PdTeI (#131) / PBEsol with spin–orbit coupling / plasma frequency 3.8 eV / rms Fermi velocity √⟨v_F²⟩ 0.69 ×10⁶ m/s / total density of states at EF (spin up + spin down) 0.34 per eV per atom / EPC constant λ 0.47 / transport e-ph coupling strength (λtr) 0.55 / phonon energy at 50% of the integrated transport EPC strength λtr 8.5 meV
SrPd2As2 (#139) / r²SCAN / plasma frequency 4.8 eV / rms Fermi velocity √⟨v_F²⟩ 0.70 ×10⁶ m/s / total density of states at EF (spin up + spin down) 0.36 per eV per atom / EPC constant λ 0.63 / transport e-ph coupling strength (λtr) 0.62 / phonon energy at 50% of the integrated transport EPC strength λtr 7.0 meV; vs experiment: electron–phonon coupling constant = 0.443 (by McMillan's formula, inverted McMillan formula from Tc and the Debye temperature)
SrIrP (P213) / PBEsol with spin–orbit coupling / plasma frequency 2.3 eV / rms Fermi velocity √⟨v_F²⟩ 0.44 ×10⁶ m/s / total density of states at EF (spin up + spin down) 0.23 per eV per atom / EPC constant λ 0.26 / transport e-ph coupling strength (λtr) 0.25 / phonon energy at 50% of the integrated transport EPC strength λtr 15 meV
CaNb2Ru3 (#123) / r²SCAN / plasma frequency 2.4 eV / rms Fermi velocity √⟨v_F²⟩ 0.34 ×10⁶ m/s / total density of states at EF (spin up + spin down) 0.32 per eV per atom / EPC constant λ 0.22 / transport e-ph coupling strength (λtr) 0.20 / phonon energy at 50% of the integrated transport EPC strength λtr 19 meV